DFT results

HSE06 run on wurtzite AlSb [P63mc], temperature: 300 finished: lattice thermal conductivity along c at 300 K by the Boltzmann equation in HSE06 = 48.25 W/(m K); vs expt.: AlSb (F-43m): thermal conductivity = 56 W/(m K) (300 K)
HSE06 run on ilmenite-type magnesium metagermanate, temperature: 300 finished: lattice thermal conductivity along c at 300 K by the Boltzmann equation in HSE06 = 13.66 W/(m K)
HSE06 run on double perovskite barium indium tantalate, temperature: 300 finished: lattice thermal conductivity along c at 300 K by the Boltzmann equation in HSE06 = 5.80 W/(m K)
HSE06 run on Ti(SeO3)2 [No. 14], temperature: 300, grain: 50 finished: lattice thermal conductivity along c at 300 K by the Boltzmann equation in HSE06 = 2.65 W/(m K), share of the lattice thermal conductivity in HSE06 at 300 K that is left in grains of 50 nm = 76.7 %